LaTiSi3 in P63/mmc; r2SCAN; cell volume per atom 19.3 Å³/atom
IrRh2Si2 in C2/m; MACE-MPA-0 (machine-learned potential); cell volume per atom 14.2 Å³/atom
Mo4AlGeC2 in P-6m2; PET-OMat-S (machine-learned potential); cell volume per atom 13.4 Å³/atom
LaAg5 in P6/mmm; PBEsol; cell volume per atom 20.5 Å³/atom
HfSnPtS6 in P3m1; rev-vdW-DF2; cell volume per atom 21.2 Å³/atom
C5H9DyN2O8 in C2221; r2SCAN+rVV10; cell volume per atom 10.2 Å³/atom; vs observed: volume = 10.46 Å³/atom (296 K, diffraction)
Rb3MnO4 in I-42m, at 1 GPa; HSE06; cell volume per atom 20.5 Å³/atom
ordered Mg0.2Zn0.8O in I-4m2; PBEsol+U; cell volume per atom 10.9 Å³/atom